Computed values

- SrSiO₃ (strontium metasilicate) in P1̄: r2SCAN meta-GGA C_v(50 K) 16.0 J/(mol K), C_v(100 K) 38.5 J/(mol K), C_v(200 K) 68.5 J/(mol K), C_v(298 K) 86.5 J/(mol K), C_v(600 K) 110.5 J/(mol K), C_v(1000 K) 119.0 J/(mol K) [lab value: SrSiO3 (C2/c): heat capacity = 88.5 J/(mol K) (298.15 K, evaluated compilation)]
- Li₈SiO₆ (octalithium silicate) in P6₃cm: r2SCAN meta-GGA C_v(50 K) 9 J/(mol K), C_v(100 K) 58 J/(mol K), C_v(200 K) 177 J/(mol K), C_v(298 K) 252 J/(mol K), C_v(600 K) 334 J/(mol K), C_v(1000 K) 358 J/(mol K)
- Na₅ErMo₄O₁₆ in I4₁/a: r2SCAN meta-GGA C_v(50 K) 99 J/(mol K), C_v(100 K) 252 J/(mol K), C_v(200 K) 416 J/(mol K), C_v(298 K) 497 J/(mol K), C_v(600 K) 595 J/(mol K), C_v(1000 K) 627 J/(mol K)
- LiI in P63mc: r²SCAN+rVV10 C_v(50 K) 21.2 J/(mol K), C_v(100 K) 31.0 J/(mol K), C_v(200 K) 42.4 J/(mol K), C_v(298 K) 46.2 J/(mol K), C_v(600 K) 48.8 J/(mol K), C_v(1000 K) 49.6 J/(mol K) [lab value: LiI (Fm-3m): heat capacity = 51 J/(mol K) (298.15 K, evaluated compilation)]
- GdBi₂O₄Cl in P4/mmm: r2SCAN meta-GGA C_v(50 K) 48.8 J/(mol K), C_v(100 K) 95.2 J/(mol K), C_v(200 K) 148.0 J/(mol K), C_v(298 K) 171.2 J/(mol K), C_v(600 K) 191.2 J/(mol K), C_v(1000 K) 196.8 J/(mol K)
- Cs₂RbMn₂F₇ in I4/mmm: r²SCAN+U C_v(50 K) 90 J/(mol K), C_v(100 K) 181 J/(mol K), C_v(200 K) 254 J/(mol K), C_v(298 K) 276 J/(mol K), C_v(600 K) 293 J/(mol K), C_v(1000 K) 298 J/(mol K)
- VPt in P4/mmm: r2SCAN meta-GGA C_v(50 K) 12.6 J/(mol K), C_v(100 K) 30.6 J/(mol K), C_v(200 K) 43.4 J/(mol K), C_v(298 K) 46.8 J/(mol K), C_v(600 K) 49.0 J/(mol K), C_v(1000 K) 49.6 J/(mol K)
- AgAl3As2Te2 in P-4m2: r²SCAN+rVV10 C_v(50 K) 64.8 J/(mol K), C_v(100 K) 116.0 J/(mol K), C_v(200 K) 165.6 J/(mol K), C_v(298 K) 182.4 J/(mol K), C_v(600 K) 195.2 J/(mol K), C_v(1000 K) 197.6 J/(mol K)